DFT results

K3Fe5(PO4)6 [C2/c, No. 15] by r2SCAN+U → density 2.96 g/cm^3
Sr3GaN3 [P63/m], N vacancy, in the growth that favours it most by r2SCAN with HSE06 band edges (remark: further charges may be stable) → E_f(q = +3, E_F = E_VBM) -1.75 eV, E_f(q = +2, E_F = E_VBM) -1.75 eV, E_f(q = +1, E_F = E_VBM) -1.22 eV, E_f(q = 0, E_F = E_VBM) 0.18 eV
cobalt iron silicide Co2FeSi [Fm-3m, No. 225], -2.4% uniaxial strain along [001] by DFT-PBEsol (remark: without LO-TO splitting) → highest optical phonon frequency at Γ 335 cm^-1
Tl2CdGeO4 [Pmn2_1, No. 31] by r2SCAN+rVV10 → V/N 18 A^3/atom
Sc6CBi2 [Fm-3m] by DFT (r2SCAN) → E_form -0.6 eV/atom
MgTaCoAu [P4mm] by PBEsol+DMFT → long-time d-shell moment in the paramagnet (maximum over sites) 0.352 μ_B, largest unscreened (instantaneous) d-shell local moment 1.449 μ_B, ratio of the quasiparticle effective mass to the band mass 1.307
orthorhombic perovskite samarium scandate by hybrid DFT (HSE06) (remark: 4f levels left out) → theoretical smallest direct gap 6.23 eV [experiment: SmScO3 (Pnma): band gap 5.55 eV (film, ellipsometry)]
intermetallic Ag9Cu [C2/m, No. 12], at 16 GPa by DFT (r2SCAN) → cell length a 19.49 Å, b 2.772 Å, unit cell dimension c 5.623 Å, density 11.43 g/cm^3, mean nearest-neighbour distance 2.720 Å, minimum first-shell distance around Cu 2.676 Å